With r2SCAN, quasi-harmonic to first order, at constant pressure, with the electrons' part, if any, we obtain for DyMoB4 (space group Pbam) a heat capacity at constant pressure at 300 K by r2SCAN of 99.0 J/(mol K).

With a learned potential, harmonic, on a structure that the potential relaxed and DFT didn't, we obtain for La2IClO6 (space group P21212, orthorhombic) (element: I) a ratio of the lowest phonon gap's upper edge to its lower (1 if there is no gap) by a learned potential of 1.13, a zero-point energy by a learned potential of 63.2 meV per atom, a vibrational entropy at 298 K by a learned potential of 226 J/(mol K) and a mean frequency of I's vibrations by a learned potential of 289 cm⁻¹.

Calculations on YZn5 (space group P6/mmm, hexagonal) with PBEsol yield an entropy at 298.15 K of 224.16 J/(mol K).

With self-consistent phonons (a learned potential corrected by PBEsol, on DFT's structure as the potential relaxed it when warm), we obtain for Rb3Cu3As2 (space group R-3m, rhombohedral) (temperature: 600) a vibrational free energy at 600 K by SCPH in a potential corrected to PBEsol of -234.3 meV per atom, a vibrational entropy at 600 K by SCPH in a potential corrected to PBEsol of 501.6 J/(mol K) and a temperature from which it is stable by SCPH in a potential corrected to PBEsol of 0.0 K.

With PET-OMAD-S (machine-learned potential), we obtain for tetragonal titanium(II) hydride (TiH2) a mean linear thermal expansion coefficient at 300 K of 11.04 10⁻⁶/K, a mean Grüneisen parameter at 300 K of 2.045, a heat capacity at constant pressure at 300 K of 28.164 J/(mol K) and an entropy at 298.15 K of 27.627 J/(mol K). Measurements on TiH2 (I4/mmm) find a heat capacity of 30.12 J/(mol K) (295 K, quoted literature value) and a standard entropy of 29.7 J/(mol K) (298.15 K). Measurements on TiH2 (Fm-3m) find a linear thermal expansion coefficient of 12.53 10⁻⁶/K (powder, 303 to 673 K, in-situ EXAFS).

Calculations on ZnBeGe2N4 (space group Pc, monoclinic) (element: Ge) with a learned potential, harmonic, at constant volume, on a structure that the potential relaxed and DFT didn't yield a harmonic heat capacity at 298 K by a learned potential of 127.2 J/(mol K).

With r2SCAN, harmonic, we obtain for Hf2CoCuSn2 (space group P-4m2) (element: Sn) a ratio of the lowest phonon gap's upper edge to its lower (1 if there is no gap) by r2SCAN of 1.04, a zero-point energy by r2SCAN of 29.8 meV per atom, a vibrational entropy at 298 K by r2SCAN of 202.8 J/(mol K), a mean frequency of Sn's vibrations by r2SCAN of 151 cm⁻¹, a mean force constant of Sn by r2SCAN of 174 N/m and a root-mean-square displacement of Sn along one axis at 0 K by r2SCAN of 0.0326 Å.

With PBEsol, we obtain for CdZnSe2 (space group P3m1) a lowest optical phonon at the zone centre (negative if imaginary) of 38.00 cm⁻¹, a mean linear thermal expansion coefficient at 300 K of 5.606 10⁻⁶/K, a thermal expansion coefficient across the c axis at 300 K of 6.431 10⁻⁶/K, a thermal expansion coefficient along the c axis at 300 K of 3.957 10⁻⁶/K, a mean Grüneisen parameter at 300 K of 0.600 and a heat capacity at constant pressure at 300 K of 95.88 J/(mol K).